We ran DFT-r2SCAN on HfRu$_2$Cu intermetallic (space group P4/mmm) (at 4 GPa) and found that its volume is 14.3 Å³/atom. When CdZn2Se3 (space group Imm2) (at 1 GPa) is calculated with PET-OMAD-S (machine-learned potential), the volume is 23.7 Å³/atom. When lanthanum silver carbide (La$_2$AgC$_2$) (space group C2/c) is calculated with DFT-r2SCAN, the volume is 22.2 Å³/atom. We ran optB88-vdW on RuAgZnSn intermetallic (space group F$\bar{4}$3m) and found that its volume is 16.8 Å³/atom. When Tl2In2SnI6 (space group C2/m) is calculated with r2SCAN+rVV10, the volume is 42.0 Å³/atom. When ordered Mg$_{0.25}$Zn$_{0.75}$S (space group R3c) is calculated with DFT-r2SCAN, the volume is 17.5 Å³/atom. We ran DFT-r2SCAN on thallium copper neptunium sulfide (Tl$_2$Cu$_2$NpS$_4$) (space group C2/m) and found that its volume is 22.7 Å³/atom. We ran DFT-r2SCAN on Ag$_4$Cu$_3$Al intermetallic (space group I4/mmm) (+1.2% axial strain in the [001] direction) and found that its volume is 14.8 Å³/atom. We ran DFT-PBEsol on HfZrTiNi$_4$As$_3$P (space group Pm) ((001) biaxial strain, ε = +1%) and found that its volume is 15.0 Å³/atom. We ran DFT-r2SCAN on Ba$_2$C$_2$Te (space group C2/m) and found that its volume is 31.4 Å³/atom. When Sc$_3$Cu$_3$Ge$_2$Si (space group P$\bar{6}$2m) is calculated with DFT-r2SCAN, the volume is 15.8 Å³/atom. In experiments on Pu2O3 (P-3m1), the volume is 15.10 Å³/atom (diffraction). When plutonium oxide (Pu$_2$O$_3$) (space group Ia$\bar{3}$) is calculated with DFT-r2SCAN, the volume is 16.6 Å³/atom. When Cr3Si-type V$_3$Ni is calculated with SOGGA, the volume is 12.2 Å³/atom. We ran DFT-r2SCAN on Cs$_4$NaPbNS$_3$ (space group P$\bar{1}$) and found that its volume is 38.9 Å³/atom. When NiRuAl2 (space group Fm-3m) is calculated with DFT-r2SCAN, the volume is 12.5 Å³/atom. We ran DFT-PBEsol on Hf$_3$Pd$_2$Sn$_3$ intermetallic (space group P$\bar{6}$2m) and found that its volume is 19.8 Å³/atom. When Li$_2$InAlSeS$_3$ (space group P1) ((001) biaxial strain, ε = -0.8%) is calculated with DFT-PBEsol, the volume is 21.6 Å³/atom. When HfTa$_3$ intermetallic (space group Fm$\bar{3}$m) is calculated with DFT-HSE06, the volume is 19.0 Å³/atom. We ran r2SCAN+U on thallium copper uranium bromide (Tl$_2$CuUBr$_8$) (space group P2/m) and found that its volume is 37.3 Å³/atom. When cesium zinc antimonide (Cs$_4$ZnSb$_2$) (space group R$\bar{3}$m) is calculated with DFT (LDA), the volume is 47.0 Å³/atom. When rubidium technetium fluoride (Rb$_6$TcF$_{12}$) (space group P$\bar{1}$) is calculated with DFT-r2SCAN, the volume is 24.3 Å³/atom. We ran r2SCAN+rVV10 on GaPSe2S2 (space group P1) and found that its volume is 24.0 Å³/atom. We ran DFT-r2SCAN on zirconium carbide (Zr$_9$C) (space group P6$_3$22) and found that its volume is 21.9 Å³/atom. When zirconium rhodium copper silicide (ZrRhCuSi$_2$) (space group F222) is calculated with MACE-MPA-0 (machine-learned potential), the volume is 14.8 Å³/atom. We ran rev-vdW-DF2 on gamma-Ge3N4 (space group Fd-3m) and found that its volume is 10.3 Å³/atom. We ran DFT-r2SCAN on HfV$_6$Rh intermetallic (space group P1) and found that its volume is 14.3 Å³/atom. We ran DFT (LDA) on strontium tin iodide (Sr$_2$SnI$_6$) (space group C2/m) and found that its volume is 40.3 Å³/atom. When ordered Ti$_{0.25}$Zr$_{0.75}$Rh (space group Pmmm) is calculated with DFT-PBEsol, the volume is 16.6 Å³/atom. We ran r2SCAN+rVV10 on a random mixed crystal of BN$_{0.946}$P$_{0.054}$ (space group P6$_3$/mmc) (remark: The cell didn't keep the structure that is given, since its atoms moved up to 1.3 Å from their sites, the atoms of one kind of site moved 0.44 Å together and it was strained by 11%, so its values are those of a distorted form) and found that its volume is 9.9 Å³/atom. When Fr2AsCl5 (space group I4mm) is calculated with r2SCAN+rVV10, the volume is 34.9 Å³/atom. We ran r2SCAN+rVV10 on SeI2Cl6 (space group C2/c) and found that its volume is 31.7 Å³/atom. When TaFe$_3$Ni$_{12}$ intermetallic (space group P4/mmm) is calculated with DFT-r2SCAN, the volume is 11.2 Å³/atom.